Zr$_{3}$N$_{2}$ [#164] was studied in DFT-HSE06, where its calculated band gap equals 0.0 eV.

AlSiS [R-3m] (+1.5% biaxial strain in the (0001) plane) was studied in DD-PBE0, where its calculated band gap equals 1.9 eV.

Ir$_{2}$Ru [#139] was studied in DFT-HSE06, where its calculated band gap equals 0.0 eV.

Cu$_{2}$RuSc$_{3}$ [#123] was studied in PBEsol+DMFT, where its calculated band gap equals 0.0 eV.

Within DFT-HSE06, BeMnS2 [R3m] is found to have a calculated band gap of 3.0 eV.

HgCuLi$_{2}$F$_{8}$ [#12] was studied in DFT-HSE06, where its calculated band gap equals 2.2 eV.

Within DFT-HSE06, Tl5Cd2Cl12 [C2/m] is found to have a calculated band gap of 0.0 eV.

Within DFT-HSE06, Cr$_{2}$MnCoO$_{6}$ [#146] is found to have a calculated band gap of 2.6 eV.

CrNdS$_{3}$ [#62] was studied in DFT-HSE06 (remark: 4f levels left out), where its calculated band gap equals 1.0 eV.

Within DFT-r2SCAN, ReAgO$_{4}$ [#31] is found to have a calculated band gap of 2.7 eV.

Pb$_{3}$SrCs$_{4}$F$_{12}$ [#229] was studied in DFT-HSE06, where its calculated band gap equals 4.6 eV.

MoCu$_{2}$O$_{3}$ [#71] was studied in DFT-r2SCAN, where its calculated band gap equals 0.0 eV.

Within DFT-HSE06, ScPSe3S [P-1] is found to have a calculated band gap of 2.0 eV.

monoclinic FeAsO4 [P21/c] was studied in DFT-HSE06, where its calculated band gap equals 4.2 eV.

Within DFT-HSE06, Al$_{4}$Au$_{4}$PdNi$_{3}$Pt$_{4}$ [#107] (at the lattice parameters of Pt$_{4}$Ni$_{3}$PdAu$_{4}$Ga$_{4}$) is found to have a calculated band gap of 0.0 eV.

Within r2SCAN+rVV10, K$_{3}$SeF [#221] is found to have a calculated band gap of 3.0 eV.

Within DFT-HSE06, the (001) surface of K2OsBr6 [C2/m] (5.9 Å film) is found to have a calculated band gap of 1.4 eV.

Within DFT-HSE06, ZrLaKO$_{4}$ [#113] is found to have a calculated band gap of 5.2 eV.

Within DFT-HSE06, EuCoTeO6 [P-31c] is found to have a calculated band gap of 2.8 eV.

Within DFT-HSE06, CeNp2Zr3N6 [C2/m] is found to have a calculated band gap of 0.0 eV.

When unstrained Sn2Ir (Fm-3m) is measured, the band gap is 0 eV (a metal, no gap). Sn$_{2}$Ir [#225] (ε$_{biax}$ = -0.8% in the (001) plane) was studied in HSEsol, where its calculated band gap equals 0.0 eV.

Within DFT-HSE06, the FeTaTi$_{2}$(110) surface [#123] (slab thickness = 12.6 Å) is found to have a calculated band gap of 0.0 eV.

MgNiCoO4 [Imma] was studied in DFT-HSE06, where its calculated band gap equals 1.4 eV.

Au$_{2}$NaRb$_{3}$As$_{2}$ [#6] was studied in DFT-HSE06, where its calculated band gap equals 1.3 eV.

Au$_{8}$Pt$_{4}$Sr [#139] was studied in DFT-r2SCAN, where its calculated band gap equals 0.0 eV.

ScCuRb₂Cl₆ [No. 225] was studied in DFT-HSE06, where its calculated band gap equals 3.7 eV.

Within DFT-HSE06, InScSe$_{3}$ [#160] is found to have a calculated band gap of 1.8 eV.

Within DFT-HSE06, Mn$_{3}$Tl$_{2}$Cl$_{8}$ [#12] is found to have a calculated band gap of 4.8 eV.

Rb2CO3 [P21/c] was studied in MS2, where its calculated band gap equals 3.8 eV.

K$_{6}$NaGeO$_{7}$PS [#4] was studied in DFT-HSE06, where its calculated band gap equals 4.1 eV.

Within HSE06+D3, YNdSeS$_{2}$ [#62] (remark: 4f levels left out) is found to have a calculated band gap of 1.1 eV.

As measured, VCu2RbS4 (Ama2) has a band gap of 1.45 eV (optical measurement). VCu$_{2}$RbS$_{4}$ [#40] was studied in r2SCANh, where its calculated band gap equals 2.0 eV.